With DFT (PBEsol), we obtain for thiogallate-type cadmium thioaluminate a volume of 22.1 Å³ per atom. In the lab, it shows a volume of 22.82 Å³/atom (diffraction). Calculations on ScRhSi3 (Cmmm, #65) with r2SCAN meta-GGA yield a volume of 16.5 Å³ per atom.